BeTe in F-43m | PBEsol | direction-averaged CLTE at 300 K 7.260 ×10⁻⁶ K⁻¹ | Grüneisen constant γ at 300 K 0.853 | Cp at 300 K 41.28 J/(mol K) | S(298.15 K) 52.86 J/(mol K) [measured: linear thermal expansion coefficient 7.66 10⁻⁶/K (300 K, handbook value)]
rocksalt CTi | PET-OMAD-S (machine-learned potential) | direction-averaged CLTE at 300 K 4.167 ×10⁻⁶ K⁻¹ | Grüneisen constant γ at 300 K 1.184 | Cp at 300 K 35.00 J/(mol K) | S(298.15 K) 25.94 J/(mol K) [measured: linear thermal expansion coefficient 7.7 10⁻⁶/K (ceramic, mean up to this temperature), heat capacity 33.51 J/(mol K) (298 K), standard entropy 5.79 cal/(mol K) (S(298.15 K) - S(0 K))]
Hf3TiN4 in Pm-3m | PBEsol | direction-averaged CLTE at 300 K 6.203 ×10⁻⁶ K⁻¹ | Grüneisen constant γ at 300 K 1.813 | Cp at 300 K 158.96 J/(mol K) | S(298.15 K) 165.20 J/(mol K)
rocksalt OZn | PBE | direction-averaged CLTE at 300 K 16.62 ×10⁻⁶ K⁻¹ | Grüneisen constant γ at 300 K 2.331 | Cp at 300 K 45.26 J/(mol K) | S(298.15 K) 50.78 J/(mol K) [measured: OZn (Fm-3m): linear thermal expansion coefficient 15.9 10⁻⁶/K (nanostructure, 298 K, X-ray powder diffraction); OZn (P63mc): heat capacity 40.8 J/(mol K) (291 K); OZn (wurtzite, P63mc): Grüneisen parameter 0.806 (single crystal, 293 K, ultrasonic pulse); OZn (zincite, P63mc): standard entropy 43.64 J/(mol K) (298 K)]